2H-SnS2 (space group P-3m1) was studied in HSE06+D3(BJ), where its calculated electronic band gap equals 2.35 eV. In experiments on it, the band gap is 2.34 eV (indirect absorption edge at 5-300 K).